First-principles data

r2SCAN gives HfTiMoNi [F-43m] a volume of 16 Å^3/atom.

ωB97X predicts that KYbBr3 [Pm-3m] ((111) plane strained biaxially by +1.5%) has a volume of 37 Å^3/atom.

SevenNet-l3i5 (machine-learned potential) gives Ta4TiN5 [P-6m2] a volume of 11 Å^3/atom.

r2SCAN gives YbAuSb [P63mc] a volume of 24 Å^3/atom. As measured, YbAuSb (P63mc) has a volume of 22.87 Å³/atom (diffraction).